Calculated properties

Calculations on CaSc₂Ga₉ in P4/mmm with r²SCAN yield an electrons per atom (filled shells, Sc 3d) of 2.1, a band centre from the Fermi level (filled shells, Sc 3d) of -2.25 eV, an electrons per atom (filled shells, Ga 4s) of 1.2, a band centre from the Fermi level (filled shells, Ga 4s) of -6.13 eV, an electrons per atom (filled shells, Ga 4p) of 2.1 and a band centre from the Fermi level (filled shells, Ga 4p) of -3.52 eV.
With r²SCAN+rVV10, we obtain for Rb₃NdTb₂S₆ in C2/m a formation energy of -2.2 eV per atom.
Calculations on HfCo₄As₂ in P4₂/mnm with r²SCAN yield a states at Fermi level with spin-orbit coupling of 0.34 per eV per atom.
With r²SCAN, we obtain for Ta₂NbRuPt₂ in Pmma a formation energy of -0.5 eV per atom.
With HSE06+D3, we obtain for C₂H₈MgN₂O₄S₂ in P2₁/c a volume of 12 Å³ per atom. When it is measured, the volume is 12.83 Å³/atom (diffraction).
With r²SCAN+rVV10, we obtain for C₁₀H₁₄F₆N₂O₄V₂ in P1̄ an electron mass (at 2° from a) of 1.4 m_e, an electron mass (at 15° from b) of 16 m_e and an electron mass (at 15° from the normal to the ab plane) of 34 m_e.
Calculations on amorphous B56Al18Mg18Si8 oxide with r²SCAN+rVV10 (remark: a learned potential made the glass) yield an electronic dielectric constant of 2.42 and a static dielectric constant of 5.73.
With r²SCAN+U+rVV10, we obtain for CrV3O10 in P-4m2 an exfoliation energy of 24.2 meV/Å², an exfoliation energy of 73 meV/atom, a layer states at Fermi level of 0.18 per eV per atom and a layer work function of 6.69 eV.
With r²SCAN, we obtain for TlZnRhF₆ in Imma a formation energy of -2.1 eV per atom.
Calculations on SrCu₂O₂ in I4₁/amd (+2% biaxial strain in the (100) plane, other dimensions held) with HLE16 yield a mean electron effective mass of 0.79 electron masses.
With HSE06, we obtain for CuPSe₃ in C2/m a calculated band gap of 0.9 eV.
With HSE06, we obtain for a freestanding sheet of HfSeTe (remark: doubtful) an electron affinity of 4.7 eV.
Calculations on Pd4CuAg in C2/m with PBEsol+DMFT yield a largest lasting moment of a d shell in the paramagnet of 0.081 μB, a largest instantaneous moment of a d shell of 0.640 μB and a mass enhancement of the quasiparticles of 1.113.
With r²SCAN, we obtain for PdAgSn in P4/nmm an electrons per atom (filled shells, Sn 5p) of 2.7 and a band centre from the Fermi level (filled shells, Sn 5p) of -3.60 eV.
Calculations on Ba₂BiTaO₆ in R3̄ with r²SCAN shifted to the HSE06 gap+SOC yield a refractive index at long wavelengths of 2.24, an electronic permittivity of 5.02, a refractive index at 589 nm of 2.34, a birefringence at long wavelengths of 0.021, a birefringence at 589 nm of 0.017 and a Abbe number of 14.
Calculations on C₁₇H₁₁Cl₂N₃O in P1̄ with r²SCAN+rVV10 yield an electrons per atom (filled shells, N 2p) of 3.4, a band centre from the valence band top (filled shells, N 2p) of -4.31 eV, an electrons per atom (filled shells, Cl 3p) of 5.1 and a band centre from the valence band top (filled shells, Cl 3p) of -3.08 eV.